Formula  Space group  Functional  Average volume per atom [A^3/atom]  measured
Na5NpO6  C2/m  r2SCAN meta-GGA  13  volume = 13.07 Å³/atom (298 K, diffraction)